First-principles data

Crystal & Symmetry & System & Functional & Remark & Formation energy [eV/atom] & experiment \\
\hline
4Hc-tantalum diselenide & - & - & r²SCAN+rVV10 & - & -0.94 & - \\
Ta₃N₅ (tantalum(V) nitride) & Cmcm, no. 63 & - & B3LYP & - & -1.21 & formation enthalpy = -849.8 kJ/mol (powder, high-temperature oxide melt drop solution calorimetry) \\
La6MgAg & I4/mmm & - & DFT (r2SCAN) & - & -0.09 & - \\
Cd2Zn3Se5 & R3m & - & DFT (LDA) & doubtful: it includes the strain energy of another functional's geometry & -0.58 & - \\
Cs3Nd2HoTe6 & C2/m & - & r²SCAN+rVV10 & - & -1.67 & - \\
VWIrCu & Pmmm, no. 47 & - & DFT-PBEsol & - & -0.08 & - \\
Sc₂Ti₃Ni₄ZnSn₅ & Imm2, no. 44 & - & DFT (r2SCAN) & - & -0.57 & - \\
Al₃Ga₃N₃P₂As & Pm, no. 6 & 1:1 superlattice & hybrid DFT (HSE06) & doubtful: it includes the strain energy of another functional's geometry & -0.57 & - \\
Ag₂ZnRuO₄ & C2/c, no. 15 & - & DFT (r2SCAN) & - & -0.91 & - \\
In2Ga2NAs3 & P3m1 & - & SevenNet-0 (machine-learned potential) & - & 0.01 & - \\
Ca₂Zn₇In & P-4m2, no. 115 & - & DFT (r2SCAN) & - & -0.27 & - \\
Pt2B & P4/mmm & - & DFT-PBEsol & - & -0.11 & - \\
Pd₅Pb₃ & C2/c, no. 15 & - & DFT (r2SCAN) & - & -0.29 & - \\
Hg₂ZnTe₃ & P-3m1, no. 164 & - & BEEF-vdW & - & 0.01 & - \\
CaY₃Bi₄ & P2/c, no. 13 & - & r²SCAN+rVV10 & - & -1.06 & - \\
Hg₅ZnS₂Te₄ & P3m1, no. 156 & - & vdW-DF3-opt2 & - & -0.15 & - \\
NpS (neptunium monosulfide) & Pm-3m, no. 221 & - & PBEsol+D3(BJ) & - & -0.93 & - \\
SbSBr (antimony sulfobromide) & Pnma, no. 62 & - & r²SCANh & - & -0.51 & - \\
cubic Laves phase lanthanum dialuminide & - & - & BLYP & - & -0.50 & formation enthalpy = -36 kcal/mol (298 K) \\
CaNi₃Sn₂ & P6₃/mmc, no. 194 & - & DFT (r2SCAN) & - & -0.31 & - \\
BaAu & Pm-3m, no. 221 & - & DFT (r2SCAN) & - & -0.76 & - \\
In₂PaVO₈ & Cmmm, no. 65 & - & DFT (r2SCAN) & - & -2.55 & - \\
CuPdO₂ & P4₂/mmc, no. 131 & - & r²SCAN+U & - & -0.75 & - \\
XeBr₂ (xenon dibromide) & P2₁/c, no. 14 & - & r²SCAN+rVV10 & - & -0.06 & - \\
TaCr₂Mo₈ & C2/m, no. 12 & - & DFT (LDA) & doubtful: it includes the strain energy of another functional's geometry & 0.03 & - \\
Al₅N₂PSb₂ & Imm2, no. 44 & - & OFR2 & doubtful: it includes the strain energy of another functional's geometry & -0.48 & - \\
Zr₃Ga & Pm-3n, no. 223 & - & hybrid DFT (HSE06) & - & -0.30 & - \\
Rb2Sm2US6 & C2/m & - & r²SCAN+rVV10 & - & -2.04 & - \\
RbIn₄ & I4/mmm, no. 139 & - & DFT (r2SCAN) & - & -0.24 & - \\
La₄Ga₂N & I4/mmm, no. 139 & - & hybrid DFT (HSE06) & - & -0.76 & - \\
Ga₄NP₂As & Pm, no. 6 & - & DFT (LDA) & doubtful: it includes the strain energy of another functional's geometry & -0.30 & - \\
B2 ZrRu & Pm-3m, no. 221 & - & revPBE & - & -0.65 & formation enthalpy = -137 kJ/mol (calorimetry) \\